First-principles data

When Cd substituting for Sc (site 2 of 2) in YSc4In2N7 in C2/m (1 in 8) is calculated with r2SCAN, the calculated largest energy gap near the Fermi level is 1.799 eV and the calculated electronic gap between occupied and empty levels is 0.000 eV.
When Pb substituting for Ag in Ag2CdSnS3Se in Cm (1 in 8) is calculated with mBEEF, the calculated largest energy gap near the Fermi level is 0.760 eV and the calculated electronic gap between occupied and empty levels is 0.000 eV.
In experiments on undoped YTaO4 (C2/c), the band gap is 5.0 eV (transmittance). We ran DD-PBE0 on the Li_Ta defect in M-yttrium orthotantalate (1 out of 8) (remark: doubtful) and found that its calculated largest energy gap near the Fermi level is 3.055 eV.
Experimentally, undoped BaTiO3 (phase not stated) has a band gap of 3.41 eV (polycrystal, thermal gap extrapolated to 0 K from high-temperature redox enthalpies, high-temperature equilibrium conductivity). We ran HSE06 on the Cs_Ba defect in rhombohedral barium titanium oxide (1 out of 7) and found that its calculated largest energy gap near the Fermi level is 4.019 eV and its calculated electronic gap between occupied and empty levels is 0.000 eV.